rhombohedral Cd8S6SeTe [R3m], +1% uniaxial strain along [0001]
functional: PET-OMAD-S (machine-learned potential)
lowest ω_opt(Γ) (< 0 if imaginary): 17.95 cm^-1

tetragonal Cd2AsBr [I-42d], (211) facet
functional: r2SCAN+rVV10
γ_surf: 0.45 J/m^2

triclinic Li4MnNbW2O12 [P1]
functional: r2SCAN+U
conduction-band density-of-states effective mass: 1.2 m_0
300 K effective density of conduction-band states N_C: 3.4e+19 per cm³
separation between the lowest conduction band and the next one of the same spin: 1.36 eV
m_h*: 9.6 m_0
hole density-of-states effective mass: 8.7 m_0
effective density of states at the valence band edge at 300 K: 6.4e+20 per cm³

monoclinic CsAgIrF6 [C2]
functional: DFT (r2SCAN)
electric field gradient (EFG) V_zz at cesium nuclei: -5.55 ×10²¹ V/m²
electric field gradient asymmetry η at the cesium nucleus: 0.45
magnitude of e²qQ/h at the Cs site: 0.460 MHz
highest ν_NQR(Cs): 0.097 MHz
electric field gradient (EFG) V_zz at silver nuclei: 6.31 ×10²¹ V/m²
electric field gradient asymmetry η at the silver nucleus: 0.60

rhombohedral Cd2Zn5S7 [R3m]
functional: DFT (r2SCAN)
lowest ω_opt(Γ) (< 0 if imaginary): 28.87 cm^-1
direction-averaged lattice contribution to the thermal conductivity at 300 K: 8.902 W/mK
phonon thermal conductivity perpendicular to the c-axis at 300 K: 10.09 W/mK
κ_ph ∥ c at 300 K: 6.534 W/mK
orientation-averaged phonon thermal conductivity at 300 K for isotopically pure material: 9.331 W/mK

tetragonal Ti2Pd2GaSb [I-42d], (110) facet, 8.5 Å film
functional: DFT (LDA)
remark: doubtful: it includes the strain energy of another functional's geometry
γ_surf: 1.94 J/m^2

monoclinic Ag4Cd2SiGeS8 [Pm]
functional: CAM-B3LYP
computed band gap: 4.82 eV

scheelite-type ScVO4 [I4_1/a]
functional: DFT (r2SCAN)
bulk/shear modulus ratio: 3.33
longitudinal speed of sound: 7.57 km/s
transverse sound velocity: 3.51 km/s
Debye velocity: 3.95 km/s
Debye temperature θ_D: 539 K
lower limit of lattice thermal conductivity: 1.7 W/mK

BaYMnTe4 [P21/m]
functional: r2SCAN+rVV10
barium 5p occupation number per atom: 6.0
band center ε_5p − E_VBM of occupied Ba states: -13.72 eV
yttrium 4d occupation number per atom: 1.9
manganese 3d occupation number per atom: 5.5
band center ε_3d − E_VBM of occupied Mn states: -3.34 eV
tellurium 5s occupation number per atom: 1.8

beta-cristobalite SiO2 [I-42d], +1.5% biaxial strain in the (110) plane
functional: Tersoff (force field)
average volume per atom: 16.1 Å³/atom
experimental value: unstrained SiO2 (P3221): volume = 12.55 Å³/atom (diffraction)

Pnma YF3(010) on F-43m SiC(110)
functional: r2SCAN+rVV10
interface separation energy: 1.54 J/m^2
shortest nearest-neighbor distance across the interface: 1.76 Å
interface dipole barrier: -1.44 eV

tetragonal V4WRu5 [P4/mmm]
functional: DFT (r2SCAN)
electric field gradient (EFG) V_zz at tungsten nuclei: 1.15 ×10²¹ V/m²
electric field gradient asymmetry η at the tungsten nucleus: 0.00